1. cadmium silver chloride (CdAgCl3) (space group P-31m, no. 162): SevenNet-0 (machine-learned potential) frequency of the lowest Γ-point optical mode (negative values denote imaginary frequencies) 34.12 1/cm
2. Co4SbAs3S4 (space group P1, no. 1): MS1 cell volume per atom 14.9 A^3/atom
3. Zr-Mn compound Zr4Mn (space group I4/m, no. 87): GGA-PBEsol near-Fermi-level density of states (DOS, window half-width ≈ 0.4 eV) 1.144 states/eV per atom
4. amorphous Ta63Hf37 oxide: r²SCAN+rVV10 (remark: a learned potential made the glass) harmonic specific heat at 100 K 0.123 J g⁻¹ K⁻¹, harmonic specific heat at 150 K 0.180 J g⁻¹ K⁻¹, harmonic specific heat at 200 K 0.224 J g⁻¹ K⁻¹, harmonic specific heat at 250 K 0.258 J g⁻¹ K⁻¹, harmonic specific heat at room temperature 0.283 J g⁻¹ K⁻¹, harmonic specific heat at 400 K 0.316 J g⁻¹ K⁻¹
5. Ce-Sn compound CeSn3 (space group Pm-3m, no. 221): rVV10 formation energy per atom -0.52 eV/atom [expt.: formation enthalpy = -234 kJ/mol, or -0.607 eV per atom (by direct calorimetry)]
6. Al9Si2O16(BO3) (space group Cm, no. 8): r²SCAN DOS effective mass md* of the conduction band 0.46 mₑ, effective DOS Nc (T = 300 K) 7.8e+18 cm^-3, ΔE to next CB 1.97 eV, effective mass of a hole (m*h) 10 mₑ, valence band DOS mass 10 mₑ, effective density of states in the valence band at room temperature 8.3e+20 cm^-3
7. monoclinic HfO2 (space group P21/c), Lu on Hf's site next to Sc on Hf's site: r²SCAN association energy for (Lu_Hf–Sc_Hf)⁻² from Lu_Hf⁻¹ + Sc_Hf⁻¹ (energy cost of separating the pair) -0.17 eV
8. GeBi2Se (space group I4/mmm, no. 139): r²SCAN+D4 K0 56 GPa
9. TlBiMn2O6 (space group R3): r²SCAN+U ⟨q_Bader⟩(Tl) 1.57 e, ⟨q_Bader⟩(Bi) 1.96 e, ⟨q_Bader⟩(Mn) 1.80 e, ⟨q_Bader⟩(O) -1.19 e
10. Yb-Pd-Ga compound YbPdGa (space group Pnma, no. 62), (001) surface, outermost layer Ga, subsurface Pd: r²SCAN γ_surf 1.33 J m⁻²
11. ZnV2O6 (space group P-31m): r²SCAN me* 3.40 mₑ
12. tantalum manganese telluride (TaMnTe4) (space group P2/m, no. 10): r²SCAN+rVV10 frequency of the lowest Γ-point optical mode (negative values denote imaginary frequencies) 47.61 1/cm
13. barium copper fluoride (BaCu2F8) (space group C2, no. 5): r²SCAN with spin–orbit coupling (remark: The undoped crystal's own electrons and holes change the coefficient by 10 μV/K or more up to 10¹⁹ per cm³ at 900 K, and the second set's often at heavier doping and lower temperature too. Those values hang on the gap, and on giving electrons and holes the same relaxation time. r2SCAN usually makes a gap too narrow. HSE06 gives these bands a gap of 3.42 eV; The holes are so heavy that they may hop rather than move in bands, which the calculation assumes) number density of carriers of each sign without doping at 600 K 1.5e+16 cm^-3, number density of carriers of each sign without doping at 900 K 1.3e+18 cm^-3
14. Ca4PtO6 (space group R-3c), electrons: HSE06 with spin–orbit coupling maximum power factor divided by relaxation time at room temperature 19 ×10¹⁰ W/(m K² s), maximum power factor divided by relaxation time at 600 K 34 ×10¹⁰ W/(m K² s), maximum power factor divided by relaxation time at 900 K 37 ×10¹⁰ W/(m K² s)
15. hafnium zirconium vanadium nitride (Hf2ZrVN4) (space group Pmmm, no. 47): HSE maximum local spin moment 2.248 Bohr magnetons
16. CsPrP4O12 (space group P21): r²SCAN (remark: 4f levels left out) E_hull 6 meV/atom, ρ 3.35 g/cm³
17. CdGeN2 (space group Pna21): r²SCAN 11 component of the elastic stiffness tensor in Voigt notation 253 GPa, 12 component of the elastic stiffness tensor in Voigt notation 126 GPa, 13 component of the elastic stiffness tensor in Voigt notation 84.5 GPa, 22 component of the elastic stiffness tensor in Voigt notation 267 GPa, 23 component of the elastic stiffness tensor in Voigt notation 112 GPa, 33 component of the elastic stiffness tensor in Voigt notation 302 GPa
18. P3N5 (space group Cmc2_1, no. 36), treated as non-magnetic: r²SCAN+rVV10 ρ 3.12 g/cm³, cohesion energy 4.63 eV/atom [expt.: P3N5 (γ, Imm2): density = 3.65 g/cm³]
19. SbTeCl (space group P6_3mc, no. 186): r²SCAN+rVV10 shifted to the HSE06 gap calculated absorption onset relative to the band gap 0.50 eV, E_onset (direct absorption, α = 10/μm) 2.40 eV, direct optical absorption coefficient α at λ = 589 nm 1.8 per μm, maximum theoretical PV efficiency for a 0.5-micrometer-thick absorber (direct absorption only) 21.5 %
20. Pd3S(001)/TiO2(101) (I4_1/amd): r²SCAN+rVV10 with HSE06 band edges (remark: this method failed a lab check: a barrier's change between two metals on one substrate) n-type barrier height 0.23 eV, p-type barrier height 3.36 eV
21. barium strontium calcium phosphide (BaSrCa4P4) (space group C2/m, no. 12): MACE-MPA-0 (machine-learned potential) cell volume per atom 29.5 A^3/atom
22. yttrium magnesium rhodium germanide (YMgRh2Ge2) (space group P-3m1, no. 164): r²SCAN 11 component of the elastic stiffness tensor in Voigt notation 229 GPa, 12 component of the elastic stiffness tensor in Voigt notation 94.4 GPa, 13 component of the elastic stiffness tensor in Voigt notation 62.8 GPa, 33 component of the elastic stiffness tensor in Voigt notation 168 GPa, 44 component of the elastic stiffness tensor in Voigt notation 57.2 GPa, 14 component of the elastic stiffness tensor in Voigt notation 28.1 GPa
23. Zn3(PO4)2 (space group P21/c): r²SCAN ratio of bulk to shear moduli (K/G) 2.27, longitudinal elastic wave velocity (vl) 5.63 km/s, shear wave velocity 2.97 km/s, average elastic wave velocity vm 3.32 km/s, Debye temperature 442 K, minimum lattice thermal conductivity κ_min 1.3 W m-1 K-1
24. Mg4MnTe4S (space group I-4, no. 82): r²SCAN+rVV10 and HSE06 11 component of the elastic stiffness tensor in Voigt notation 58.4 GPa, 12 component of the elastic stiffness tensor in Voigt notation 33.6 GPa, 13 component of the elastic stiffness tensor in Voigt notation 37.8 GPa, 33 component of the elastic stiffness tensor in Voigt notation 54.3 GPa, 44 component of the elastic stiffness tensor in Voigt notation 20.1 GPa, 66 component of the elastic stiffness tensor in Voigt notation 16.0 GPa